1. sodium chromium sulfide Na6CrS4 [P6_3mc]: PET-OMat-S (machine-learned potential) average volume per atom 22.1 Å^3/atom
2. intermetallic Ag3Cu3Ga2 [Pmmm]: HSE06 average volume per atom 15.0 Å^3/atom
3. Cs2HBO2 [Cmc21]: r2SCAN average volume per atom 20.2 Å^3/atom
4. barium platinum antimonide Ba6Pt3Sb [P2_1/m]: r2SCAN average volume per atom 38.6 Å^3/atom
5. uranium ruthenium silicide URu2Si2 [I4/mmm]: r2SCAN+D3 average volume per atom 16.3 Å^3/atom; vs experiment: volume = 16.40 Å³/atom (diffraction)
6. intermetallic TaTiNb5Pd [Immm]: PET-OMat-S (machine-learned potential) average volume per atom 17.7 Å^3/atom
7. Sc2NiIn [P4/mmm]: r2SCAN average volume per atom 19.0 Å^3/atom
8. rubidium lanthanum plutonium telluride Rb3LaPu2Te6 [C2/m]: r2SCAN+rVV10 average volume per atom 39.2 Å^3/atom
9. Ga5N2P2As [R3m]: r2SCAN+SOC average volume per atom 17.0 Å^3/atom
10. intermetallic TiVGa2 [P4/mmm]: r2SCAN average volume per atom 14.9 Å^3/atom
11. BaCa4Pd2 [Ima2]: r2SCAN average volume per atom 34.4 Å^3/atom
12. Ag0.267Pb0.733Te [Fm-3m], configurationally random alloy: r2SCAN+rVV10 average volume per atom 31.4 Å^3/atom